* Al$_2$NP in R3m: PET-OMAD-S (machine-learned potential) lowest zone-centre optic mode frequency (negative when imaginary) 163.3 cm⁻¹, average linear thermal expansion coefficient at room temperature 6.199 10⁻⁶/K, in-plane (⊥ c) coefficient of linear thermal expansion at room temperature 8.665 10⁻⁶/K, c-axis coefficient of thermal expansion (CTE) at room temperature 1.267 10⁻⁶/K, average Grüneisen parameter at room temperature 1.003, constant-pressure heat capacity (Cp) at room temperature 76.20 J/(mol K)
* LiNbTe$_2$ in P6$_3$/mmc: PET-OMAD, quasi-harmonic to first order, at constant pressure (on a structure that the potential relaxed and DFT didn't) C$_p$ at room temperature (MLIP) 94.4 J/(mol K)
* L10 NiCu in P4/mmm: DFT-PBEsol lowest zone-centre optic mode frequency (negative when imaginary) 199.8 cm⁻¹, average linear thermal expansion coefficient at room temperature 12.09 10⁻⁶/K, average Grüneisen parameter at room temperature 1.946, constant-pressure heat capacity (Cp) at room temperature 48.72 J/(mol K), 298.15 K entropy 58.62 J/(mol K); vs measured: Cu0.5Ni0.5 (alloy, Fm-3m): heat capacity 24 J/(mol K) (nominal 50/50 alloy)
* LiNbO3-type LiO$_3$U: PBEsol, harmonic S$_{vib}$ (298 K, PBEsol) 112.5 J/(mol K), lowest phonon frequency at cell-doubling q-points (PBEsol, negative if imaginary) 63 cm⁻¹, PBEsol maximum zone-center phonon frequency without the nonanalytic term 729 cm⁻¹, mean vibrational frequency calculated with the PBEsol functional 304 cm⁻¹, ZPE (PBEsol) 56.6 meV/atom, maximum phonon frequency (PBEsol) 729 cm⁻¹
* LaAl2Ge2 in P-3m1, element: Ge: PBEsol, harmonic edge ratio ν$_{high}$/ν$_{low}$ of the lowest-frequency vibrational band gap calculated with PBEsol (1 if no gap opens) 1.26, ZPE (PBEsol) 33.5 meV/atom, S$_{vib}$ (298 K, PBEsol) 162.0 J/(mol K), phonon band centre of the Ge sublattice (DFT-PBEsol) 158 cm⁻¹, germanium mean force constant ⟨F⟩ calculated with PBEsol 129 N/m, PBEsol rms displacement of Ge along one axis at 0 K 0.0425 angstrom
* RuIr in P-3m1: DFT-PBEsol 298.15 K entropy 62.42 J/(mol K)
* Ba$_2$GaO$_5$Sc in Imma: a learned potential, harmonic, on a structure that the potential relaxed and DFT didn't upper edge divided by lower edge of the lowest-frequency gap in the phonon spectrum computed with a machine-learning force field (1 without a gap) 1.03, zero-point energy from a machine-learned potential 55.7 meV/atom, vibrational contribution to the entropy at T = 298 K (ML potential) 213.3 J/(mol K)
* BeNi$_2$V in Fm$\bar{3}$m, double counting: fixed, kelvin: 600: PBEsol+DMFT at 600 K with a fixed double counting smaller of the magnetic-ion shares of the valence and conduction band edge states in DMFT, taken as 0 when no gap exists or a wide band sets it 0.0 %, electronic heat capacity coefficient by DMFT 16.4 mJ/(mol K²)
* yttrium platinum antimonide (YPtSb) in P6$_3$mc, element: Sb: PBEsol, harmonic edge ratio ν$_{high}$/ν$_{low}$ of the lowest-frequency vibrational band gap calculated with PBEsol (1 if no gap opens) 1, ZPE (PBEsol) 23.0 meV/atom, S$_{vib}$ (298 K, PBEsol) 121.8 J/(mol K), phonon band centre of the Sb sublattice (DFT-PBEsol) 139 cm⁻¹, antimony mean force constant ⟨F⟩ calculated with PBEsol 152 N/m, PBEsol rms displacement of Sb along one axis at 0 K 0.034 angstrom
* NbC in P63/mmc: PBEsol with the coupling to phonons γ 1.86 mJ/(mol K²); vs measured: NbC (Fm-3m): Sommerfeld coefficient 3 mJ/(mol K²) (from the normal state's heat capacity, on a pressed powder)
* Fe$_2$O$_4$Sr in Cmc2$_1$: a learned potential, harmonic, at constant volume, on a structure that the potential relaxed and DFT didn't harmonic heat capacity at 298 K by a learned potential 137.2 J/(mol K)
* B2 PtSc in Pm$\bar{3}$m: r2SCAN, harmonic high-to-low edge ratio of the lowest-lying vibrational band gap at the r2SCAN level (1 if no gap opens) 1.57, zero-point energy (r2SCAN) 23.9 meV/atom, phonon entropy at 298 K calculated with r2SCAN 88.6 J/(mol K)
* B2 RhAl in Pm-3m: DFT-PBEsol average linear thermal expansion coefficient at room temperature 8.591 10⁻⁶/K, average Grüneisen parameter at room temperature 1.943, constant-pressure heat capacity (Cp) at room temperature 45.42 J/(mol K), 298.15 K entropy 50.10 J/(mol K)
* Ag$_2$IrY$_3$ in P$\bar{3}$m1: PET-OMAD-S (machine-learned potential) average linear thermal expansion coefficient at room temperature 12.14 10⁻⁶/K, average Grüneisen parameter at room temperature 1.770, constant-pressure heat capacity (Cp) at room temperature 148.62 J/(mol K), 298.15 K entropy 262.44 J/(mol K)
* palladium monosulfide (PdS) in P4$_2$/mmc: DFT-PBEsol 298.15 K entropy 55.94 J/(mol K); vs measured: PdS (P42/m): standard entropy 46 J/(mol K) (298 K)
* silver indium disulfide (AgInS2) in R$\bar{3}$m, element: Ag: r2SCAN, harmonic, at constant volume r2SCAN harmonic phonon heat capacity at 298 K 94.8 J/(mol K)
* FeB-type LaSi in Pnma: DFT-PBEsol lowest zone-centre optic mode frequency (negative when imaginary) 79.29 cm⁻¹, average linear thermal expansion coefficient at room temperature 8.529 10⁻⁶/K, average Grüneisen parameter at room temperature 1.175, constant-pressure heat capacity (Cp) at room temperature 48.30 J/(mol K), 298.15 K entropy 68.66 J/(mol K); vs measured: linear thermal expansion coefficient 8.3 10⁻⁶/K (293 to 793 K)
* K2CaGe2Te2O12 in P-3: r2SCAN+rVV10, harmonic, at constant volume r2SCAN harmonic phonon heat capacity at 298 K 348 J/(mol K)
* hcp Sr in P63/mmc: DFT-PBEsol lowest zone-centre optic mode frequency (negative when imaginary) 40.68 cm⁻¹, average linear thermal expansion coefficient at room temperature 22.04 10⁻⁶/K, in-plane (⊥ c) coefficient of linear thermal expansion at room temperature 21.05 10⁻⁶/K, c-axis coefficient of thermal expansion (CTE) at room temperature 24.01 10⁻⁶/K, average Grüneisen parameter at room temperature 0.976, constant-pressure heat capacity (Cp) at room temperature 26.15 J/(mol K); vs measured: Sr (Fm-3m): linear thermal expansion coefficient 22.5 10⁻⁶/K (298 K), Grüneisen parameter 1, heat capacity 25.4 J/(mol K) (273 to 373 K, mean over 0-100 C); Sr (fcc, Fm-3m): linear thermal expansion coefficient 22.45 10⁻⁶/K (283 K), linear thermal expansion coefficient 23 10⁻⁶/K (293 K)
* galena (lead monosulfide) (PbS) in Fm$\bar{3}$m: PET-OMAD-S (machine-learned potential) average linear thermal expansion coefficient at room temperature 22.40 10⁻⁶/K, average Grüneisen parameter at room temperature 2.288, constant-pressure heat capacity (Cp) at room temperature 50.68 J/(mol K), 298.15 K entropy 92.32 J/(mol K); vs measured: linear thermal expansion coefficient 19 10⁻⁶/K (cubic, single crystal), Grüneisen parameter 1.94 (galena), heat capacity 49.16 J/(mol K) (galena, 289.4 K), standard entropy 91.3 J/(mol K) (cubic, 298 K)
* ordered In$_{0.25}$Ga$_{0.5}$Al$_{0.25}$P in P$\bar{4}$m2: DFT-PBEsol lowest zone-centre optic mode frequency (negative when imaginary) 69.40 cm⁻¹, average linear thermal expansion coefficient at room temperature 4.448 10⁻⁶/K, average Grüneisen parameter at room temperature 0.631, constant-pressure heat capacity (Cp) at room temperature 43.64 J/(mol K), 298.15 K entropy 53.20 J/(mol K)
* CNTh$_2$ in R$\bar{3}$m: PBEsol, quasi-harmonic to first order, at constant pressure, with the electrons' part, if any isobaric heat capacity C$_p$ at room temperature (PBEsol) 92.4 J/(mol K)
* MgPtO3 in R-3: PBEsol, quasi-harmonic to first order, at constant pressure isobaric heat capacity C$_p$ at room temperature (PBEsol) 92.5 J/(mol K)
* ordered ZnTe$_{0.75}$Se$_{0.25}$ in P$\bar{4}$3m: PET-OMAD-S (machine-learned potential) average linear thermal expansion coefficient at room temperature 7.915 10⁻⁶/K, average Grüneisen parameter at room temperature 0.818, constant-pressure heat capacity (Cp) at room temperature 48.20 J/(mol K), 298.15 K entropy 80.10 J/(mol K)